We ran DFT (PBEsol) on rock-salt SnSb in Fm-3m and found that its V/N is 28.2 A^3/atom. As measured, it has a volume of 28.79 Å³/atom (diffraction). When BiTh2ON in Cmme is calculated with r²SCANh, the net magnetic moment μ is 0.00 Bohr magnetons per atom. We ran DFT (PBEsol) on anti-La2O3-type Mg3Sb2 (remark: without LO-TO splitting) and found that its highest-frequency Γ mode without LO–TO splitting is 246 cm-1. We ran r2SCAN meta-GGA on rhombohedral KInS2 in R-3m, rhombohedral and found that its net magnetic moment μ is 0.00 Bohr magnetons per atom. We ran r2SCAN meta-GGA on cubic GdPd6Ag in Fm-3m, cubic and found that its calculated band gap E_g is 0.00 eV. We ran r²SCAN+D4 on kawazulite (Bi2Te2Se) and found that its net magnetic moment μ is 0.00 Bohr magnetons per atom. When tetragonal Ti2MoB2 in P4/mbm, tetragonal is calculated with DFT (PBEsol), the ω_ln is 34.6 meV, the defect-free London length λ_L is 45 nm, the clean-limit coherence length is 2474 nm and the λ⟨ω²⟩ is 572 meV². When Hf2SnTe2 in R-3m is calculated with r²SCAN+rVV10, the V/N is 27.9 A^3/atom. We ran phonons alone in PBEsol, at 300 K on cubic LiSn in I2_13, cubic and found that its electron mean free path at 300 K is 6.6 nm. We ran DFT (PBE) on hexagonal LaCuSi in P6_3/mmc, hexagonal (remark: doubtful: it includes the strain energy of another functional's geometry) and found that its formation energy is -0.61 eV/atom. When rhombohedral HfTiN2 in R3m, rhombohedral is calculated with DFT (PBE), the V/N is 13.5 A^3/atom. We ran DFT (PBE) on cubic ZrN (under biaxial strain of +1.2% in the (001) plane) and found that its ρλ figure of merit for basal-plane transport is 6.971 10⁻¹⁶ Ω m², its ρ × λ parallel to the c axis is 6.673 10⁻¹⁶ Ω m², its total energy per atom referenced to zero strain is 5.843 meV atom⁻¹ and its average of the two in-plane principal stresses (tension taken as positive) is 6.407 GPa. We ran LDA (VWN) on rhombohedral CdCl2 in R-3m, rhombohedral and found that its calculated minimum direct band gap is 3.342 eV. In experiments on it, the band gap is 6.4 eV (single crystal, near-normal-incidence reflectance). We ran r2SCAN meta-GGA on orthorhombic CaGeH in Cmcm, orthorhombic and found that its calculated density is 3.62 g/cm3, its formation energy with respect to competing phases is 45 meV atom⁻¹, its atomization energy per atom is 3.34 eV/atom and its D(E_F) is 0.23 per eV per atom. When cubic Cs2AgWBr6 in Fm-3m, cubic is calculated with r²SCAN+rVV10, the calculated density is 5.45 g/cm3, the formation energy with respect to competing phases is 59 meV atom⁻¹ and the atomization energy per atom is 3.33 eV/atom. We ran DFT (PBEsol) on layered LiRhO2 in R-3m (+1.6% uniaxial strain along [11-20]) and found that its cell parameter along the c axis is 13.86 angstrom, its calculated density is 6.270 g/cm3, its avg. NN distance r_NN is 2.072 angstrom, its shortest Rh nearest-neighbour distance is 2.052 angstrom, its largest Rh–ligand distance in the first coordination shell is 2.058 angstrom and its mean transverse normal strain is -0.520 %. Experimentally, unstrained LiRhO2 (CsCl2I type, R-3m) has a = 3.02, c = 14.3 Å.